First-principles data

Task: estimate the r2SCAN+rVV10 result for Ba₂ZnAs₂ (Ibam).
Answer: energy relative to the most stable decomposition products -57 meV per atom

Task: estimate the PET-OMat-S (machine-learned potential) result for ScAuAl (P6₃mc).
Answer: lowest optical phonon frequency at Γ (imaginary shown as negative) 48.78 cm^-1

Q: What does LDA give for YPb3 (Pm-3m)?
A: The average volume per atom is 26.8 Å^3/atom.
When YPb3 (Pm-3m) is measured, the volume is 27.89 Å³/atom (diffraction).

Task: estimate the r2SCAN+U result for Ni₂(BO₃)(NO₃) (R32).
Answer: average volume per atom 9.5 Å^3/atom

Q: What does r2SCAN+rVV10 give for Pb2ReO4F3 (P1)?
A: The ρ_calc is 7.95 g/cm3 and the crystal binding energy relative to isolated atoms is 4.94 eV/atom.

Task: estimate the PBE result for 3C-Ag.
Answer: bulk modulus 92 GPa
In the lab, it shows a bulk modulus of 104 GPa (fcc).

Q: What does MACE-MPA-0 (machine-learned potential) give for RuPd₂NiSi₈ (Cm)?
A: The shear modulus (VRH average) is 17.89 GPa, the polycrystalline Young's modulus (Hill) is 51.23 GPa, the ω_max(Γ) of the simulation cell is 343.6 cm^-1, the Hill-averaged Poisson ratio is 0.431, the polycrystalline longitudinal sound velocity is 5.234 km s⁻¹ and the transverse elastic wave velocity in the polycrystal is 1.817 km s⁻¹.

Q: What does PBE+D3(BJ) give for a sheet of Ga2SeS (R3m) (1 layer)?
A: The cleavage energy Ecl is 0.30 J/m2.

Q: What does r2SCAN give for MgPt₂Al₄ (R-3m)?
A: The minimum plasma frequency over polarization directions is 6.81 eV, the solar absorption efficiency of a flat surface is 35 %, the quasi-static Q_LSPR (−ε1/ε2) at 633 nm is 0.88, the reflectance R at λ = 633 nm is 46 % and the daylight transmittance at a film thickness of 10 nm is 63 %.

Task: estimate the PBE result for ordered In₀.₅Ga₀.₅N (P3m1) (-3% biaxial strain parallel to (0001), zero out-of-plane strain).
Answer: energy relative to the unstrained structure 27.46 meV per atom and average in-plane stress (tensile positive) -11.13 GPa

Task: estimate the PBEsol result for TaMo (P4/nmm) (superlattice with 2/2 periodicity).
Answer: ρ_calc 14.05 g/cm3, nearest-neighbor distance averaged over all atoms 2.745 Å, cell length a 3.183 Å, c-axis length 6.459 Å, mean bond length at the Mo site for 8-fold coordination 2.745 Å and mean bond length at the Ta site for 8-fold coordination 2.796 Å

Q: What does a learned potential, quasi-harmonic to first order, on a structure that the potential relaxed and DFT didn't give for GdCo2B6 (Immm)?
A: The linear thermal expansion coefficient αc at room temperature calculated with a machine learning interatomic potential is 6.8 ppm/K.